Computed values

## tetragonal Ag₂Mg₃Zn (space group P4/mmm)
r²SCAN results
remark: metallic, and in good metals electrons carry most of the heat
κel at 300 K from the Wiedemann–Franz relation: 120 W m⁻¹ K⁻¹
bulk-to-shear modulus ratio: 2.24
longitudinal acoustic velocity: 4.38 km s⁻¹
transverse acoustic velocity: 2.32 km s⁻¹
average elastic wave velocity vm: 2.59 km s⁻¹
characteristic Debye temperature Θ: 295 K
κL,min: 0.74 W m⁻¹ K⁻¹

## tetragonal CoGa₅Y (space group P4/mmm)
r²SCAN results
remark: metallic, and in good metals electrons carry most of the heat
κel at 300 K from the Wiedemann–Franz relation: 50 W m⁻¹ K⁻¹
bulk-to-shear modulus ratio: 1.57
longitudinal acoustic velocity: 5.06 km s⁻¹
transverse acoustic velocity: 2.97 km s⁻¹
average elastic wave velocity vm: 3.29 km s⁻¹
characteristic Debye temperature Θ: 382 K
κL,min: 0.93 W m⁻¹ K⁻¹
observed: Debye temperature = 407 K (HoCoGa5-type tetragonal, calorimetric, low-temperature heat capacity)

## orthorhombic AuMgPdPt (space group Pmmm)
r²SCAN results
remark: metallic, and in good metals electrons carry most of the heat
κel at 300 K from the Wiedemann–Franz relation: 100 W m⁻¹ K⁻¹
bulk-to-shear modulus ratio: 2.82
longitudinal acoustic velocity: 4.11 km s⁻¹
transverse acoustic velocity: 2.02 km s⁻¹
average elastic wave velocity vm: 2.27 km s⁻¹
characteristic Debye temperature Θ: 269 K
κL,min: 0.72 W m⁻¹ K⁻¹

## cubic AlY₃ (space group Pm3̄m)
r²SCAN results
remark: metallic, and in good metals electrons carry most of the heat
κel at 300 K from the Wiedemann–Franz relation: 12 W m⁻¹ K⁻¹
bulk-to-shear modulus ratio: 1.51
longitudinal acoustic velocity: 4.56 km s⁻¹
transverse acoustic velocity: 2.71 km s⁻¹
average elastic wave velocity vm: 3.00 km s⁻¹
characteristic Debye temperature Θ: 295 K
κL,min: 0.61 W m⁻¹ K⁻¹

## monoclinic Mo₈P₅ (space group Pm)
r²SCAN results
remark: metallic, and in good metals electrons carry most of the heat
κel at 300 K from the Wiedemann–Franz relation: 7.6 W m⁻¹ K⁻¹
bulk-to-shear modulus ratio: 2.04
longitudinal acoustic velocity: 6.99 km s⁻¹
transverse acoustic velocity: 3.81 km s⁻¹
average elastic wave velocity vm: 4.25 km s⁻¹
characteristic Debye temperature Θ: 521 K
κL,min: 1.4 W m⁻¹ K⁻¹

## orthorhombic NiOZr₃ (space group Cmcm), evaluated at temperature T = 300 K
r²SCAN results
remark: metallic, and in good metals electrons carry most of the heat; the lattice part leaves out scattering by electrons, so may be too high
κel at 300 K from the Wiedemann–Franz relation: 11 W m⁻¹ K⁻¹
lattice contribution to the thermal conductivity: 7.3 W m⁻¹ K⁻¹
κL (isotopically pure): 7.6 W m⁻¹ K⁻¹
κ_lat (grain size 100 nm): 4.8 W m⁻¹ K⁻¹
lattice thermal diffusivity: 3.1 mm²/s
volumetric specific heat at constant volume: 2.35 MJ/(m³ K)
mode-heat-capacity-weighted average anharmonic linewidth as a percentage of frequency: 1.3

## tetragonal NiRhSn₄ (space group P4/mmm)
r²SCAN results
remark: metallic, and in good metals electrons carry most of the heat
κel at 300 K from the Wiedemann–Franz relation: 52 W m⁻¹ K⁻¹
bulk-to-shear modulus ratio: 2.62
longitudinal acoustic velocity: 4.27 km s⁻¹
transverse acoustic velocity: 2.15 km s⁻¹
average elastic wave velocity vm: 2.41 km s⁻¹
characteristic Debye temperature Θ: 262 K
κL,min: 0.63 W m⁻¹ K⁻¹

## tetragonal Cu₂RhZr (space group I4/mmm)
r²SCAN results
remark: metallic, and in good metals electrons carry most of the heat
κel at 300 K from the Wiedemann–Franz relation: 59 W m⁻¹ K⁻¹
bulk-to-shear modulus ratio: 3.48
longitudinal acoustic velocity: 5.06 km s⁻¹
transverse acoustic velocity: 2.31 km s⁻¹
average elastic wave velocity vm: 2.60 km s⁻¹
characteristic Debye temperature Θ: 318 K
κL,min: 0.91 W m⁻¹ K⁻¹

## L12 Pt₃Zr
r²SCAN results
remark: metallic, and in good metals electrons carry most of the heat
κel at 300 K from the Wiedemann–Franz relation: 66 W m⁻¹ K⁻¹
bulk-to-shear modulus ratio: 2.18
longitudinal acoustic velocity: 4.75 km s⁻¹
transverse acoustic velocity: 2.53 km s⁻¹
average elastic wave velocity vm: 2.83 km s⁻¹
characteristic Debye temperature Θ: 332 K
κL,min: 0.85 W m⁻¹ K⁻¹

## tetragonal AgAlAu₅ (space group P4/mmm)
r²SCAN results
remark: metallic, and in good metals electrons carry most of the heat
κel at 300 K from the Wiedemann–Franz relation: 97 W m⁻¹ K⁻¹
bulk-to-shear modulus ratio: 5.57
longitudinal acoustic velocity: 3.28 km s⁻¹
transverse acoustic velocity: 1.25 km s⁻¹
average elastic wave velocity vm: 1.42 km s⁻¹
characteristic Debye temperature Θ: 161 K
κL,min: 0.47 W m⁻¹ K⁻¹

## Mg8Rh4B (space group Fd-3m)
r²SCAN results
remark: metallic, and in good metals electrons carry most of the heat
κel at 300 K from the Wiedemann–Franz relation: 23 W m⁻¹ K⁻¹
bulk-to-shear modulus ratio: 2.69
longitudinal acoustic velocity: 5.20 km s⁻¹
transverse acoustic velocity: 2.59 km s⁻¹
average elastic wave velocity vm: 2.91 km s⁻¹
characteristic Debye temperature Θ: 335 K
κL,min: 0.87 W m⁻¹ K⁻¹

## fluorite-type AuGa₂
r²SCAN results
remark: metallic, and in good metals electrons carry most of the heat
κel at 300 K from the Wiedemann–Franz relation: 71 W m⁻¹ K⁻¹
bulk-to-shear modulus ratio: 4.67
longitudinal acoustic velocity: 3.40 km s⁻¹
transverse acoustic velocity: 1.39 km s⁻¹
average elastic wave velocity vm: 1.57 km s⁻¹
characteristic Debye temperature Θ: 176 K
κL,min: 0.48 W m⁻¹ K⁻¹
observed: Debye temperature = 196 K (fluorite)